First-principles data

Q: What does DFT (r2SCAN) give for C2 Eu1 O6 Sr1 in #160?
A: The computed band gap E$_g$ is 0.96 eV.

Q: What does hybrid DFT (HSE06) give for Fe1 Se3 Te1 Zn3 in #25?
A: The computed band gap E$_g$ is 1.91 eV.

Task: estimate the rev-vdW-DF2 result for F3 O1 Sb1 in #2.
Answer: computed band gap E$_g$ 2.28 eV

Q: What does r2SCAN+U+rVV10 give for Rb3V2Br9 in P63/mmc?
A: The computed band gap E$_g$ is 0.93 eV.

Task: estimate the r2SCAN+U result for Na2MnF5 in P4/m.
Answer: computed band gap E$_g$ 1.95 eV

Q: What does GW (G0W0 from PBE) give for vacancy-ordered double perovskite rubidium hexachlorostannate(IV) (1 GPa)?
A: The computed band gap E$_g$ is 4.91 eV.
As measured, Rb2SnCl6 (Fm-3m) at ambient pressure has an optical gap of 4.42 eV (powder, diffuse reflectance).

Q: What does hybrid DFT (HSE06) give for Li2CuSb in F-43m?
A: The computed band gap E$_g$ is 0.95 eV.

Task: estimate the HSE06@PBE result for antifluorite Rb2Se in Fm-3m.
Answer: computed band gap E$_g$ 2.65 eV